Compound & Symmetry & System & Functional & Result & measured \\
\hline
Ag$_{2}$PdRuF$_{8}$ & P$\bar{1}$, No. 2 & - & r2SCAN & electron occupation of the 2p subshell per fluorine atom 5.6; fluorine 2p band centre (filled states only, valence band top at zero) -4.87 eV & - \\
scheelite-type SrZnF$_{4}$ & - & - & r2SCAN+U, scaled to measurement & Mn²⁺ emission energy (r2SCAN+U) 2.16 eV & - \\
CsK5As2 & P3m1 & - & PET-OMAD-S (machine-learned potential) & B$_{0}$ 13 GPa & - \\
HfAuGa2 & P4/mmm & - & r2SCAN & B$_{0}$ 132 GPa & - \\
Sr$_{3}$MgPd & Cm, No. 8 & - & r2SCAN, with independent particles & thin-film extinction coefficient (k) at λ = 193 nm 0.98; 193 nm refractive index (RI) of the film 0.77; film thickness required to reach an optical density of 3 at 193 nm 115 nm & - \\
Nb$_{2}$WB$_{2}$ & P4/mbm, No. 127 & - & r2SCAN & theoretical band gap including spin-orbit coupling 0.00 eV & - \\
SrCuO$_{6}$I & P312, No. 149 & - & r2SCAN+D4 & electron band mass 2.32 m_e & - \\
LiO$_{2}$Cl & Cmcm, No. 63 & at 1 GPa & LDA & cell volume per atom 12.0 Å³/atom & LiO2Cl (P42/ncm) at ambient pressure: volume = 14.35 Å³/atom (293 K, diffraction) \\
Ti2Ir & Cmcm & - & r2SCAN & imaginary part of the dielectric constant due to interband transitions at 0.5 eV 39; imaginary part of the dielectric constant due to interband transitions at 0.75 eV 42; imaginary part of the dielectric constant due to interband transitions at 1 eV 40; imaginary part of the dielectric constant due to interband transitions at 1.25 eV 38; imaginary part of the dielectric constant due to interband transitions at 1.5 eV 40; imaginary part of the dielectric constant due to interband transitions at 2 eV 31 & - \\
TiRh$_{3}$In$_{2}$ & P4/mmm, No. 123 & - & MACE-MPA-0 (machine-learned potential) & C$_{44}$ 63.09 GPa; ν$_{VRH}$ 0.374; longitudinal wave speed c$_{L}$ in a polycrystal 4.297 km s⁻¹; aggregate shear-wave velocity V$_{S}$ 1.930 km s⁻¹; Θ$_{D}$ (elastic) 255.3 K & - \\
Ir$_{2}$ZnAl$_{8}$ & C2/m, No. 12 & - & r2SCAN & DOS at the Fermi level 0.22 per eV per atom & - \\
Ru2Si on Si(001), with segregated Ge & - & - & r2SCAN & γ$_{int}$ -0.13 J m⁻² & - \\
MgHg$_{5}$S$_{2}$Te$_{4}$ & P3m1, No. 156 & +2.4% biaxial strain in the (0001) plane & TM & strain energy 7.414 meV atom⁻¹; mean biaxial stress (tension positive) 1.575 GPa & - \\
Ni$_{3}$In & I4/mmm, No. 139 & - & r2SCAN & Re ε$_{r}$ at 633 nm wavelength -10; ε″(633 nm) 16 & - \\
IrAu$_{3}$ & Pm$\bar{3}$m, No. 221 & - & PET-OMat-S (machine-learned potential) & formation enthalpy 0.33 eV atom⁻¹ & - \\
CoTeO$_{4}$ & P2/m, No. 10 & at 300 K & r2SCAN+U+rVV10 & Λ$_{median}$ of heat-carrying phonons 37 nm; median phonon group velocity (heat-carrying modes) 3.9 km s⁻¹; median relaxation time τ of the heat carriers 9.5 ps & - \\
LaIrSiP & P4/nmm & - & r2SCAN & stiffness matrix element C$_{11}$ 238 GPa; stiffness matrix element C$_{12}$ 109 GPa; stiffness matrix element C$_{13}$ 46.7 GPa; stiffness matrix element C$_{33}$ 179 GPa; stiffness matrix element C$_{44}$ 47.3 GPa; stiffness matrix element C$_{66}$ 118 GPa & - \\
FeSnSbO$_{6}$ & P4$_{2}$nm, No. 102 & - & r2SCAN+U & ab-plane hole mass 1.6 m_e; hole effective mass along the c axis 2.1 m_e & - \\
Zr$_{5}$Al$_{4}$ & P6$_{3}$/mcm, No. 193 & - & PBEsol & total magnetic moment per atom 0.00 μB per atom & - \\
Rb$_{3}$Na(SeO$_{3}$)$_{2}$ & P$\bar{3}$m1, No. 164 & - & r2SCAN & ab-plane hole mass 17 m_e; hole effective mass along the c axis 8.7 m_e & - \\
LaAgSn2 & Cmcm & - & r2SCAN & Re ε$_{r}$ at 633 nm wavelength -2.0; ε″(633 nm) 20 & - \\
SrCo$_{2}$Al$_{3}$ & Cmcm, No. 63 & - & r2SCAN & DOS at the Fermi level 0.55 per eV per atom & - \\
MnPt$_{5}$Ga & P4/mmm, No. 123 & - & r2SCAN & reflectance at a wavelength of 450 nm 60 %; reflectance at a wavelength of 550 nm 60 %; reflectance at a wavelength of 633 nm 61 %; reflectance at a wavelength of 650 nm 61 % & - \\
Ni2PdPtSn2 & P4mm & - & r2SCAN & Ni–Sn nearest-neighbor distance 2.59 Å; Pt–Sn nearest-neighbor distance 2.66 Å; Pd–Sn nearest-neighbor distance 2.67 Å & - \\